First-principles data

compound; space group; case; functional; atomic volume [Å^3/atom]; experimental value
scandium aluminum nitride ScAlN2; R-3m, no. 166; biaxial ε∥ = -0.8%, (0001) plane; GGA-PBEsol; 9.6; -
Cs2CuO2; Immm; -; r²SCAN; 19.8; Cs2CuO2 (I4/mmm): volume 23.03 Å³/atom (diffraction)
barium strontium uranium oxide Ba2SrUO6; R-3, no. 148; -; GGA-PBEsol; 17.1; -
Ga5SbP4; Imm2, no. 44; -; HSE; 21.9; -
NaOH·H2O; Cc, no. 9; -; PBE0; 10.1; -
barium lutetium telluride BaLuTe2; R-3m, no. 166; -; r²SCAN; 34.1; -
zinc tetracyanoplatinate; Pccm, no. 49; -; r²SCAN; 18.6; -
intermetallic Au5Sn; R32, no. 155; -; vdW-DF-cx; 18.1; volume 17.88 Å³/atom (diffraction)
RbAuPo; P63/mmc; -; DFT-LDA; 33.4; -
gallium aluminum nitride Ga2AlN3; I-4m2, no. 119; -; r²SCAN; 11.1; -
magnesium titanium nitride MgTi2N; P63/mmc, no. 194; -; r²SCAN; 14.6; -
lithium hydrogen selenide; Ama2, no. 40; -; GGA-PBE; 18.7; -
sodium iron fluoride NaFe2F6; Cm, no. 8; -; r²SCAN+rVV10; 12.7; -
CaRuO3; Pnma; +0.8% uniaxial strain along [100]; CHGNet 0.3.0 (machine-learned potential); 11.7; unstrained CaRuO3 (Pnma): volume 11.29 Å³/atom (diffraction)
WPN3; P-62m, no. 189; -; r²SCAN; 10.2; -
Sc2ReO5; I4/m; no spin; r²SCAN; 11.4; -
scandium aluminum nitride ScAl2N3; I-4m2, no. 119; uniaxial strain ε = -0.5% along [110]; SevenNet-0 (machine-learned potential); 11.9; -
intermetallic LiRh; P-6m2, no. 187; -; GGA-PBE; 13.4; -
manganese sulfate; Pnma, no. 62; -; r²SCAN+U; 12.7; MnSO4 (Cmcm): volume 12.09 Å³/atom (diffraction)
intermetallic NiIrZnAl; R-3m, no. 166; -; r²SCAN; 12.7; -
Zn2BeH2F4; C2, no. 5; -; HSE06+D3; 12.0; -
magnesium zinc oxide Mg3ZnO4; Pm-3m, no. 221; biaxial ε∥ = -1%, (001) plane; GGA-PBE; 9.6; -
Cs2AlF7; P4/mmm; -; r²SCAN; 16.9; -
intermetallic TbPdCu4; F-43m, no. 216; -; GGA-PBE; 14.9; -
TaNbC2; P4/mmm; -; GGA-PBEsol; 11.0; -
LiAg2PS4; I222, no. 23; -; r²SCAN+rVV10; 19.6; -
copper nickel oxide Cu4NiO5; Imm2, no. 44; -; r²SCAN; 9.9; -
Zr3SiN; Cmcm, no. 63; -; r²SCAN; 16.6; -
lithium platinum nitride Li2PtN; P6/mmm, no. 191; -; r²SCAN+rVV10; 12.0; -
vacancy-ordered double perovskite Rb2ZrCl6; Fm-3m; -; GGA-PBEsol; 28.6; volume 29.29 Å³/atom (diffraction)
intermetallic ScHfCuZn; P4mm, no. 99; -; GGA-PBEsol; 17.0; -
rubidium monophosphide; P212121, no. 19; -; LAK; 31.1; -